{"compound": "MnS2", "space_group": "P6_3mc", "system": "biaxially strained by -1.2% in the (0001) plane", "method": "rev-vdW-DF2", "out-of-plane strain normal to (0001) [%]": 2.503}
{"compound": "Ca3ZnMnO6", "space_group": "R-3c", "method": "r2SCAN+U", "pressure derivative of the band gap [meV/GPa]": 15.9, "computed band gap volume deformation potential [eV]": -2.15, "computed hydrostatic deformation potential of the lowest direct gap (dE/d ln V) [eV]": -2.49, "volume scaling exponent of the magnetic moment": 0.29, "bulk modulus B [GPa]": 135}
{"compound": "NbZr2S3Te3", "space_group": "Cm", "method": "HSE06+D3(BJ)", "computed bandgap energy [eV]": 0.00}
{"compound": "NiPt", "space_group": "Pmma", "method": "DFT (PBEsol)", "near-Fermi-level density of states (DOS, window half-width ≈ 0.2 eV) [states/eV per atom]": 1.641, "mean Fermi speed [10⁵ m/s]": 2.346, "spin polarisation in the vicinity of the Fermi level [%]": -51.06, "maximum site-projected spin moment [Bohr magnetons]": 0.671, "lab value": "Ni0.5Pt0.5 (alloy, Fm-3m): ordered moment = 0.28 μB (for Ni, magnetic diffuse neutron scattering)"}